r²SCAN+rVV10 gives melt-quenched amorphous arsenic-tellurium (36 at.% As and 64 at.% Te) (remark: a learned potential made the glass) a material density of 5.466 g cm⁻³, a modulus of elasticity of 18.309 GPa, a CN_avg of 2.453, an average distance between bonded atoms of 2.687 Å and a formation energy of 0.121 eV atom⁻¹.
HSE gives MgAtBr [C2/m] a calculated Eg (direct) of 3.55 eV, a calculated energy gap including spin-orbit interaction of 2.78 eV and a calculated direct band gap with SOC of 2.78 eV.
GFN1-xTB (tight binding) gives trigonal NbSeS [P-3m1, trigonal] (4:4 superlattice) (remark: doubtful: it relaxed to a cell whose proportions differ from the given one's by over 8%) a calculated bandgap of 0.0 eV.
r²SCAN gives Co2RuGa3 [P4/mmm] an interband part of Im ε(ω) at a photon energy of 3 eV of 11 and an interband part of Im ε(ω) at a photon energy of 5 eV of 7.9.
HSE predicts that cubic ordered Na0.25Li0.75PaO3 [Im-3, cubic] has a calculated bandgap of 5.0 eV.
r²SCAN+U predicts that triclinic bismuth plutonium oxide (Bi6PuO12) [P-1, triclinic] has an energy above the convex hull of 26 meV/atom and a D_calc of 9.12 g cm⁻³.
r²SCAN+U gives monoclinic cobalt manganese chromium oxide (Co3Mn2Cr3O16) [Cm, monoclinic] a saturation magnetization of 0.73 T.
MACE-MPA-0 (machine-learned potential) gives orthorhombic barium lead hafnium oxide (BaPbHf2O6) [Pmm2, orthorhombic] a bulk elastic modulus of 153 GPa.
r²SCAN gives rhombohedral magnesium vanadium oxide (MgVO2) [R-3m, rhombohedral] an E_form of -2.6 eV atom⁻¹.
r²SCAN predicts that cubic intermetallic Nb6PdPt [Pm-3, cubic] has a bulk elastic modulus of 206 GPa.
HSE predicts that rhombohedral NpHTeI [R3m, rhombohedral] has a calculated Eg (direct) of 0.55 eV.
WC gives orthorhombic ordered Cs0.25Rb0.75HPo [Imm2, orthorhombic] (remark: doubtful: it includes the strain energy of another functional's geometry) an excess enthalpy over a mechanical mixture of Amm2 RbHPo and Amm2 CsHPo of 2.011 meV/atom.
PET-OMat-S (machine-learned potential) gives LuScMn2Ru2Si4 [C222] an E_form of -0.7 eV atom⁻¹.
r²SCAN+rVV10 predicts that orthorhombic C6H8MnO4S2 [P2_12_12, orthorhombic] has a main component Vzz of the EFG tensor at Mn of -3.11 ×10²¹ V/m², an EFG asymmetry parameter η at the Mn site of 0.34, a Mn quadrupolar coupling magnitude of 24.8 MHz, a highest-frequency Mn NQR line of 7.29 MHz, a main component Vzz of the EFG tensor at S of -22.9 ×10²¹ V/m² and an EFG asymmetry parameter η at the S site of 0.73.
GGA-PBEsol gives thortveitite-type Lu2Si2O7 (at a pressure of 1.5 GPa) a volume per atom of 12 Å^3/atom. Measurements on Lu2Si2O7 (C2/m) at ambient pressure find a volume of 12.51 Å³/atom (293 K, diffraction).
r²SCAN+rVV10 predicts that monoclinic intermetallic BaIrAuBi2 [P2_1/m, monoclinic] has a number of 6s electrons per bismuth atom in filled states of 1.8, an occupied Bi 6s band centre relative to EF of -11.22 eV, a number of 6p electrons per bismuth atom in filled states of 3.6 and an occupied Bi 6p band centre relative to EF of -3.22 eV.